FeSi-type OsSi (P213); r2SCAN; volume: 13.5 Å3/atom; vs experimental value: volume = 13.22 Å³/atom (diffraction)
cubic UHf3N4 (Pm-3m); LDA; ΔH_f: -1.96 eV per atom
rhombohedral AuAg3S2 (R32); MACE-MPA-0 (machine-learned potential); ΔH_f: -0.08 eV per atom
orthorhombic RuMgGdB6 (Pbam), U: 5, valence: 3; r²SCAN+U, with Gd³⁺ and U = 5 eV; r2SCAN+U bandgap with 4f electrons treated as valence: 0.10 eV
GeSn (Sn content 9.375%)/Si, coherently strained to (001)-oriented Si0.25Ge0.75; HSE06+SOC; E_c(Si) - E_c(Ge0.90625Sn0.09375): -0.661 eV; E_v(Ge0.90625Sn0.09375) - E_v(Si): 0.860 eV; calculated E_g(Ge0.90625Sn0.09375): 0.428 eV; calculated E_g(Si): 0.627 eV
monoclinic SrEuCN2I2 (Cm); r2SCAN; in-plane conduction-band effective mass: 0.73 mₑ; electron DOS mass m_de: 0.54 mₑ; 300 K effective density of conduction-band states N_C: 1e+19 cm⁻³; spacing of the two lowest conduction bands in the spin channel of the CBM: 0.23 eV; energy distance to the bottom of the conduction band of opposite spin: 0.19 eV; DOS effective mass m*_DOS (holes): 24 mₑ
orthorhombic GaCdBa3 (Cmcm); r²SCAN+rVV10; rigidity modulus: 11 GPa; elastic modulus (E): 28 GPa
rhombohedral SnAs3 (R-3m); r2SCAN; reflectance at 450 nm: 50 %; reflectance at 550 nm: 48 %; reflectance at 633 nm: 47 %; reflectance at 650 nm: 47 %
rhombohedral MgSc2Se4 (R3m); PBEsol; lowest zone-center optical phonon frequency (negative if imaginary): 42.78 cm^-1; one-third of the trace of the high-frequency dielectric tensor: 7.595; orientationally averaged refractive index in the long-wavelength limit: 2.756
monoclinic TiHf2KN4 (Pm); PBEsol; ΔH_f: -1.51 eV per atom
orthorhombic MoV (Pmmn); vdW-DF-cx (remark: doubtful: it includes the strain energy of another functional's geometry); ΔH_f: -0.09 eV per atom
rhombohedral In4CdP4S (R3m); r²SCAN and r²SCAN+rVV10 (remark: signs depend on the cell's orientation); ionic contribution to the Pockels coefficient r33: 0.87 pm/V; ionic contribution to the Pockels coefficient r22: -0.52 pm/V; ionic contribution to the Pockels coefficient r51: -0.18 pm/V; ionic contribution to the Pockels coefficient r13: -0.18 pm/V
tetragonal Al3CaLiN4 (I41/a); r2SCAN; bulk modulus: 131 GPa
LaYZn2As2O2 (P4mm), interstitial H, in the growth that favours it most; r²SCAN with HSE06 band edges; E_f(q = +1, E_F = E_VBM): 1.19 eV; E_f(q = -1, E_F = E_VBM): 2.58 eV
NaCuO (I4/mmm), temperature: 300; Boltzmann equation in the hybrid HSE06; orientationally averaged κ_ph at T = 300 K from the BTE with HSE06 force constants: 4.54 W/m-K; κ_L along the lowest-κ direction at 300 K (HSE06, BTE): 4.45 W/m-K; anisotropy factor κ_lat(max)/κ_lat(min) at T = 300 K from the BTE with the HSE06 hybrid functional: 1.03; mean relative phonon linewidth at 300 K (BTE, HSE06): 2.00 %; HSE06 BTE fraction of phonon thermal conductivity arising from intermode tunneling at 300 K: 6.00 %
monoclinic Al5CuSe8 (C2); r2SCAN; valence band edge slope dE_v/dT at 300 K with fixed lattice parameters: 0.21 meV/K; VBM ZPR (fixed lattice): 62 meV; VB edge energy shift ΔE_v at 300 K excluding lattice expansion: 103 meV
orthorhombic CuKO2 (Cmcm), 600 K; r2SCAN; v_median of heat carriers along the axis of smallest κ: 1.4 km s⁻¹; τ_median of heat carriers along the axis of smallest κ: 4.2 ps
hexagonal InSc3; PBEsol; current-weighted MFP at 300 K: 5.7 nm; current polarization (j_maj − j_min)/(j_maj + j_min): -43 %
rhombohedral Co3Nb (R-3m); r2SCAN; avg. Bader charge (Nb): 1.21 e; avg. Bader charge (Co): -0.40 e
hexagonal TbCsS2 (P63/mmc), holes; HSE06; highest power factor normalised by the relaxation time at 300 K: 13 ×10¹⁰ W/(m K² s); highest power factor normalised by the relaxation time at 600 K: 27 ×10¹⁰ W/(m K² s); highest power factor normalised by the relaxation time at 900 K: 44 ×10¹⁰ W/(m K² s)
trigonal Sn6GePb5 (P3m1); r2SCAN; volume: 36.8 Å3/atom
LaGdO2I2 (P4mm); r²SCAN+rVV10; conduction-band effective mass: 44.00 mₑ
triclinic Hf22LiRb7Te48 (P1); r²SCAN+rVV10; ΔH_f: -1.00 eV per atom
tetragonal AuPd2W (P4/mmm); r2SCAN; Im ε_inter at ħω = 0.5 eV: 65; Im ε_inter at ħω = 0.75 eV: 46; Im ε_inter at ħω = 1 eV: 35; Im ε_inter at ħω = 1.25 eV: 28; Im ε_inter at ħω = 1.5 eV: 26; Im ε_inter at ħω = 2 eV: 19